DFT results

formula; symmetry; theory; result; lab value
La3CuO6; P2/m; r²SCAN+U+rVV10; computed minimum vertical gap between the valence and conduction bands 1.41 eV; -
Na4Au2SbAs; Amm2; hybrid DFT (HSE06); "computed minimum vertical gap between the valence and conduction bands 0.75 eV; computed band gap in the presence of spin-orbit coupling 0.62 eV; computed minimum direct band gap with spin-orbit coupling 0.65 eV"; -
PbSb2O6-type MnSb₂O₆; -; hybrid DFT (HSE06); "computed minimum vertical gap between the valence and conduction bands 2.83 eV; computed band gap in the presence of spin-orbit coupling 2.84 eV"; MnSb2O6 (P321): band gap 1.78 eV (nanostructure, photoacoustic spectroscopy)
YN₃O₉; #14; hybrid DFT (HSE06); "computed minimum vertical gap between the valence and conduction bands 5.36 eV; computed band gap in the presence of spin-orbit coupling 5.36 eV"; -
PtSeS; #11; hybrid DFT (HSE06); "computed minimum vertical gap between the valence and conduction bands 1.18 eV; computed band gap in the presence of spin-orbit coupling 0.73 eV; computed minimum direct band gap with spin-orbit coupling 1.21 eV"; -
Mo₃VSe₈; #187; hybrid DFT (HSE06); computed minimum vertical gap between the valence and conduction bands 0.51 eV; -
Ti₂GaLiO₆; #146; hybrid DFT (HSE06); computed minimum vertical gap between the valence and conduction bands 5.08 eV; -
MnLuKS₃; #63; hybrid DFT (HSE06); computed minimum vertical gap between the valence and conduction bands 3.30 eV; -
MoCu₃AsSe₃; #36; hybrid DFT (HSE06); "computed minimum vertical gap between the valence and conduction bands 1.58 eV; computed band gap in the presence of spin-orbit coupling 1.25 eV"; -
3R-AlAgO₂; -; hybrid DFT (HSE06); computed minimum vertical gap between the valence and conduction bands 4.15 eV; -
LiRb₃Ge₉; #75; hybrid DFT (HSE06); computed minimum vertical gap between the valence and conduction bands 1.60 eV; -
Sr₂H₃F; #26; hybrid DFT (HSE06); "computed minimum vertical gap between the valence and conduction bands 5.38 eV; computed band gap in the presence of spin-orbit coupling 5.15 eV"; -